α-MoO3: theory against experiment

Volume: calculated: SCAN 12.97 Å³/atom; r2SCANh 12.96 Å³/atom; LAK 12.98 Å³/atom; MS2 13.56 Å³/atom; HSE06+D3 12.57 Å³/atom; HSE06 12.98 Å³/atom; r2SCAN+D4 12.57 Å³/atom; r2SCAN 13 Å³/atom; LDA 11.88 Å³/atom; rev-vdW-DF2 12.77 Å³/atom; PBEsol 13.82 Å³/atom; rVV10 12.92 Å³/atom; r2SCAN+rVV10 12.36 Å³/atom; r2SCAN0 12.89 Å³/atom | lab: 12.69 Å³/atom (diffraction); 12.69 Å³/atom (diffraction); 12.68 Å³/atom (diffraction)
Formation energy: calculated: BEEF-vdW, with its ensemble's spread -1.913 eV/atom; r2SCAN+D4 -2.07 eV/atom; rVV10 -2.086 eV/atom; r2SCANh -2.002 eV/atom; PBEsol -1.945 eV/atom; HSEsol -1.891 eV/atom; vdW-DF-cx -1.961 eV/atom; PET-OMATPES (a learned potential that was trained on r2SCAN), at its own relaxed structure and not DFT's -2.04 eV/atom; MS2 -1.895 eV/atom; r2SCAN -2.041 eV/atom; r2SCAN+rVV10 -2.07 eV/atom; rev-vdW-DF2 -2.082 eV/atom; optB88-vdW -2.123 eV/atom; LDA -2.182 eV/atom | lab: -745 kJ/mol, or -1.93 eV/atom (formation enthalpy, orthorhombic, 298 K); -745.2 kJ/mol, or -1.931 eV/atom (formation enthalpy, molybdite, 298 K)
Cohesive energy: calculated: RPA, on the r2SCAN+rVV10 structure 5.31 eV/atom; diffusion Monte Carlo, on the r2SCAN+rVV10 structure 5.4 eV/atom; r2SCAN 5.58 eV/atom; the RPA on formation and cohesion (on PBEsol's orbitals) 5.25 eV/atom; r2SCAN+rVV10 5.71 eV/atom | lab: 2136 kJ/mol, or 5.535 eV per atom (orthorhombic, atomization energy at 0 K); 5.5367 eV per atom (rhombic, 0 K)
Static dielectric constant: calculated: r2SCAN+D4 15.1; r2SCAN and r2SCAN+rVV10 15.5; r2SCAN+rVV10 15.5 | lab: 17 (at 1 kHz); 20 (300 K, average over directions)
Density: calculated: PBEsol 4.593 g/cm³; r2SCAN+U 4.61 g/cm³; rev-vdW-DF2 4.68 g/cm³; HSE06+D3 4.75 g/cm³; rVV10 4.624 g/cm³; r2SCAN+D4 4.76 g/cm³; r2SCAN+rVV10 4.83 g/cm³; r2SCAN 4.6 g/cm³ | lab: 4.69 g/cm³ (298 K); 4.692 g/cm³ (orthorhombic); 4.7 g/cm³ (298 K)
Heat capacity at 300 K: calculated: r2SCAN+rVV10 72.8 J/(K mol MoO3) | lab: 75 J/(mol K) (heat capacity, orthorhombic, 298 K); 73.64 J/(mol K) (heat capacity, rhombic, single crystal, 298.73 K); 75 J/(mol K) (heat capacity, 298.15 K, evaluated compilation)
Electronic dielectric constant: calculated: r2SCAN 4.96; r2SCAN+rVV10 shifted to the HSE06 gap 5.38; r2SCAN and r2SCAN+rVV10 5.06; r2SCAN+rVV10 and r2SCAN 5.06; HSE06 4.67 | lab: 5 (300 K, average over directions); 5.7; 5.31
Debye temperature: calculated: r2SCAN+rVV10 452 K | lab: 340 K (calorimetric, specific heat)
Highest zone-center phonon (calculated without LO-TO splitting): calculated: LAK 1050 cm⁻¹; r2SCAN+rVV10 1058 cm⁻¹; optB86b-vdW 1019 cm⁻¹; r2SCAN+rVV10, harmonic 1058 cm⁻¹; PBEsol 1037 cm⁻¹; rVV10 994 cm⁻¹; r2SCAN 1059 cm⁻¹; SCAN 1059 cm⁻¹; BEEF-vdW 1014 cm⁻¹; LDA 1045 cm⁻¹; MS2 1047 cm⁻¹; HSEsol 1111 cm⁻¹; optB88-vdW 1012 cm⁻¹; rev-vdW-DF2 1017 cm⁻¹ | lab: 994 cm⁻¹ (orthorhombic alpha, powder, micro-Raman); 996 cm⁻¹ (orthorhombic alpha, 300 K, micro-Raman)
Band gap: calculated: PBE 1.73 eV; r2SCAN+rVV10 2.32 eV; HISS, on the r2SCAN+rVV10 structure 3.90 eV; evGW0, on the r2SCAN+rVV10 structure 3.87 eV; LAK 2.80 eV; HSE06 3.28 eV; GW (G0W0 from r2SCAN) 3.64 eV; GLLB-SC, on the r2SCAN+rVV10 structure 3.66 eV; LDA 1.54 eV; DD-r2SCANH with spin-orbit coupling 3.88 eV; r2SCAN 2.31 eV; PBE0@PBE 4.03 eV; PBEsol 1.69 eV; vdW-DF-C09 1.51 eV | lab: 3.05 eV (optical gap, direct edge, optical spectra); 3.2 eV (orthorhombic alpha-MoO3); 3.0 eV (orthorhombic layered); 2.8 eV (powder, diffuse reflectance)